DFT results

VSSe, sheet, biaxial in-plane strain ε = +0.5%
functional: DFT (PBE)
remark: doubtful
electron affinity (EA): 5.76 eV

AlRu2Gd2 (C2/c, no. 15)
functional: r2SCAN meta-GGA
remark: the magnetic order is undecided
magnetic moment per atom: 2.83 Bohr magnetons per atom

hexagonal ZnS, external pressure of 7.5 GPa
functional: DFT (PBE)
directionally averaged hole effective mass (harmonic mean): 0.453 m_e
experiment: ZnS (P63mc) at ambient pressure: hole mass = 1.4 m_e (along c, top)

gamma-AlTi (P4/mmm, no. 123), external pressure of 8 GPa
functional: DFT (PBEsol)
remark: without LO-TO splitting
highest optical phonon frequency at Γ: 347 cm^-1

WGdBa2O6 (C2/m, no. 12)
functional: r2SCAN+U
formation energy per atom: -3.11 eV atom⁻¹

Be2C (Fm-3m), at 5 GPa
functional: DFT (PBEsol)
length of lattice vector a: 4.277 Å
density: 2.550 g/cm^3
average distance from each atom to its closest neighbor: 1.852 Å
minimum first-shell distance around Be: 1.852 Å
longest center-to-vertex distance in the Be coordination polyhedron: 1.852 Å
volumetric strain: -2.290 %
experiment: Be2C (CaF2 type, Fm-3m) at ambient pressure: a = 4.34 Å; Be2C (Fm-3m) at ambient pressure: density = 2.44 g/cm³ (given as specific gravity)

Ag2NaPS4 (I222, no. 23)
functional: r2SCAN+rVV10
density: 3.97 g/cm^3
signed distance to the hull of all other phases (positive above): 8 meV per atom
cohesion energy: 3.43 eV atom⁻¹

VNb2B6 (R-3m, no. 166)
functional: DFT (PBEsol)
longitudinal sound velocity vl (polycrystalline): 9.650 km/s
S-wave velocity of the polycrystalline material: 5.903 km/s
θD^el: 943.8 K

fluorite-type In2Au, (001) biaxial strain, ε = -1%
functional: DFT (PBEsol)
density: 10.23 g/cm^3
average distance from each atom to its closest neighbor: 2.823 Å
minimum first-shell distance around Au: 2.823 Å
longest center-to-vertex distance in the Au coordination polyhedron: 2.823 Å
strain along the (001) plane normal: 1.339 %
experiment: unstrained In2Au (Fm-3m): density = 10.3 g/cm³

ICl3 (P-1, no. 2)
functional: r2SCAN+rVV10
volume per atom: 29.5 A^3/atom
experiment: volume = 29.24 Å³/atom (123 K, diffraction)

Ta2SrO2Cl8 (P4/nnc, no. 126)
functional: r2SCAN+rVV10
volume per atom: 25.3 A^3/atom

rock-salt PbS, (001)-oriented surface, 8.8 Å slab
functional: DFT (PBEsol)
valence band maximum below the vacuum level: 4.41 eV
experiment: PbS (Fm-3m): surface ionisation energy = 5 eV (photoemission threshold)

In4P3As (P-4m2, no. 115)
functional: r2SCAN meta-GGA
calculated VBM–CBM gap: 0.82 eV

Ag2LiGe (Fm-3m, no. 225)
functional: r2SCAN meta-GGA
volume per atom: 16.2 A^3/atom
experiment: volume = 15.82 Å³/atom (diffraction)

TaLiN2 (Pnma, no. 62)
functional: r2SCAN meta-GGA
formation energy per atom: -1.28 eV atom⁻¹

KNa(NO3)2 (R-3)
functional: r2SCAN meta-GGA
formation energy per atom: -1.02 eV atom⁻¹

OsMg2LiH5 (I4mm, no. 107)
functional: HSE06 hybrid DFT
calculated minimum vertical gap between the valence and conduction bands: 2.92 eV

NaZnSb (P4/nmm), -2% biaxial strain in the (001) plane
functional: DFT (PBEsol)
remark: doubtful
DOS near EF (about ±0.2 eV): 0.080 states/eV per atom

VBr4 (Cmc21, no. 36)
functional: r2SCAN+U+rVV10
calculated VBM–CBM gap: 0.46 eV

Th2Y2SbAs3 (R-3m, no. 166)
functional: r2SCAN meta-GGA
density: 7.55 g/cm^3
signed distance to the hull of all other phases (positive above): 15 meV per atom
cohesion energy: 5.51 eV atom⁻¹
DOS at the Fermi level: 0.35 per eV per atom

CaN6 (Fd-3m, no. 227)
functional: r2SCAN meta-GGA
magnetic moment per atom: 0.00 Bohr magnetons per atom

FeTaSe4 (Cm), sheet, 4 layers
functional: r2SCAN+rVV10
remark: doubtful
cleavage energy Ecl: 0.36 J m-2

Th2O(PO4)2 (Cmce), temperature: 300
functional: r2SCAN meta-GGA
maximum directional lattice thermal conductivity at 300 K from the Boltzmann transport equation with r2SCAN: 3.52 W m⁻¹ K⁻¹
lattice contribution to the thermal conductivity at 300 K (directional average, single isotope per element, r2SCAN + BTE): 2.56 W m⁻¹ K⁻¹
four-phonon scattering fraction for heat-carrying modes at 300 K from the Boltzmann transport equation with r2SCAN: 22 %
r2SCAN BTE mean free path Λ50 at 50% thermal conductivity accumulation at 300 K: 21.6 nm

Al2PAs (P-4m2, no. 115)
functional: DFT (PBEsol)
calculated smallest valence-to-conduction band gap at the same k-point: 1.329 eV

Cd21Ba4Te5 (P321, no. 150)
functional: r2SCAN+rVV10
magnetic moment per atom: 0.00 Bohr magnetons per atom

magnesite (MgCO3) (R-3c), +1% biaxial strain in the (0001) plane
functional: PBE+D4
CBM effective mass: 1.15 m_e

IrRh4Sc2P2 (P4/mmm, no. 123), wavelength: 450, thickness: 10
functional: PBEsol, from the optical spectrum
plasma frequency ωp of the free electrons: 3.80 eV

Ca5Li4C2 (I4/mmm, no. 139)
functional: r2SCAN+rVV10
magnetic moment per atom: 0.00 Bohr magnetons per atom

RbPbF3 (Pnma)
functional: DFT-LDA
volume per atom: 19.4 A^3/atom

Bi2Mg2Ca (P-3m1, no. 164), external pressure of 4 GPa
functional: GW (G0W0@PBEsol)
calculated smallest valence-to-conduction band gap at the same k-point: 1.424 eV

Cu2Ge5Te4Se8 (I-4, no. 82)
functional: r2SCAN meta-GGA
magnetic moment per atom: 0.00 Bohr magnetons per atom

MgK2H4 (I4/mmm, no. 139), gap: HSE06, wavelength: 589, thickness: 500
functional: an independent-particle absorption spectrum (r2SCAN+rVV10, shifted to HSE06's gap)
Abbe number (νd): 23.7